First-principles data

KMgCuS2 (potassium magnesium copper sulfide) (space group P2/c), at a pressure of 1.5 GPa by PET-OMAD-S (machine-learned potential) (remark: without LO-TO splitting) -> highest Γ-point phonon frequency 425 cm⁻¹
cubic nitrogen(IV) oxide (space group Im-3) by rVV10 (remark: without LO-TO splitting) -> highest Γ-point phonon frequency 1683 cm⁻¹; vs measured: highest zone-centre phonon 1724 cm⁻¹ (Raman)
NSe2 (space group P1) by r²SCAN+rVV10 (remark: without LO-TO splitting) -> highest Γ-point phonon frequency 2391 cm⁻¹
TiMoC2 (titanium molybdenum carbide) (space group R3m) by r2SCAN (remark: without LO-TO splitting) -> highest Γ-point phonon frequency 739 cm⁻¹
CsMgP (cesium magnesium phosphide) (space group P4/nmm) by r2SCAN (remark: without LO-TO splitting) -> highest Γ-point phonon frequency 337 cm⁻¹
LaMn2AsN2 (space group P21/m) by r2SCAN (remark: has imaginary modes; without LO-TO splitting) -> highest Γ-point phonon frequency 678 cm⁻¹
MgGe2HgTe4 (space group P2/m) by r2SCAN (remark: without LO-TO splitting) -> highest Γ-point phonon frequency 201 cm⁻¹
FeB-type titanium monosilicide by SevenNet-l3i5 (machine-learned potential) (remark: without LO-TO splitting) -> highest Γ-point phonon frequency 438 cm⁻¹
Hg2Cd2Se3Te (space group Pm), +1.5% biaxial strain in the (100) plane by SG4 (remark: without LO-TO splitting) -> highest Γ-point phonon frequency 181 cm⁻¹
AgGaSSe (space group C2/m), on the lattice of InGaSSe by rVV10 (remark: without LO-TO splitting) -> highest Γ-point phonon frequency 270 cm⁻¹
Hf3S5Se (space group Cm) by PET-MAD-S 1.6+D3(BJ) (machine-learned potential) (remark: without LO-TO splitting) -> highest Γ-point phonon frequency 326 cm⁻¹
Ru2CoAl4 (space group R-3m), -1% uniaxial strain along [11-20] by PET-OMat-S (machine-learned potential) (remark: without LO-TO splitting) -> highest Γ-point phonon frequency 348 cm⁻¹